Calculated properties

hexagonal La2O3 [P-3m1], -1.5% uniaxial strain along [1-100] / r2SCAN+SOC / volume: 16 Å³ per atom [observed: unstrained La2O3 (Ia-3): volume = 18.62 Å³/atom (diffraction)]
LaO2 [P4_2/mnm, no. 136] / MS1 / volume: 17 Å³ per atom
NiAlAsSe [P-3m1] / r2SCAN+rVV10 / volume: 20 Å³ per atom
Li4Au2InSn [R3m, no. 160] / DFT-r2SCAN / volume: 17 Å³ per atom
Sr2IrAl [R3m, no. 160] / optB86b-vdW / volume: 32 Å³ per atom
Mo2O5 [P-1, no. 2] / r2SCAN+U / volume: 15 Å³ per atom
Al4P3As [P-4m2], +2% biaxial strain in the (001) plane / DFT-r2SCAN / volume: 21 Å³ per atom
Sr2ZnP2 [Ibam, no. 72] / r2SCAN+rVV10 / volume: 25 Å³ per atom
Mg2CdZnO4 [P-4m2, no. 115], uniaxial strain ε = -0.5% along [001] / DFT-PBEsol / volume: 13 Å³ per atom
Cs3WO3F3 [R3, no. 146] / DFT-HSE06 / volume: 22 Å³ per atom
TiMo3S2Te6 [P3m1, no. 156], 3 GPa / r2SCAN+rVV10 / volume: 23 Å³ per atom
BN [F-43m] / GFN1-xTB (tight binding) / volume: 6 Å³ per atom [observed: volume = 5.91 Å³/atom (diffraction)]
Sr2AuP2 [C2/m, no. 12] / r2SCAN+rVV10 / volume: 24 Å³ per atom
Li2Ta2SeS3 [P3m1, no. 156] / DFT-PBEsol / volume: 16 Å³ per atom
Be3Hg2ZnS6 [P3m1] / MS0 / volume: 19 Å³ per atom
YGe3 [Cmcm, no. 63], uniaxial strain ε = +1% along [010] / DFT-HSE06 / volume: 21 Å³ per atom
orthorhombic perovskite CaCrO3 / DFT-HSE06 / volume: 10 Å³ per atom
CsPbGaTe3 [Cmcm] / r2SCAN+rVV10 / volume: 38 Å³ per atom
W4Ge3Si5 [Cm, no. 8], (010) biaxial strain, ε = +3.6% / LAK / volume: 15 Å³ per atom
Ni5AlSe2 [I4/mmm, no. 139] / r2SCAN+rVV10 / volume: 14 Å³ per atom
MoSe0.733Te1.267 [P63/mmc], random alloy / r2SCAN+rVV10 / volume: 24 Å³ per atom
SrTa2Si4O14 [Amm2, no. 38] / DFT-r2SCAN / volume: 16 Å³ per atom
half-Heusler NaCdAs / DFT-r2SCAN / volume: 23 Å³ per atom [observed: NaCdAs (Pnma): volume = 22.71 Å³/atom (diffraction)]
Bi2ZnO4 [Pnma] / r2SCAN+rVV10 / volume: 16 Å³ per atom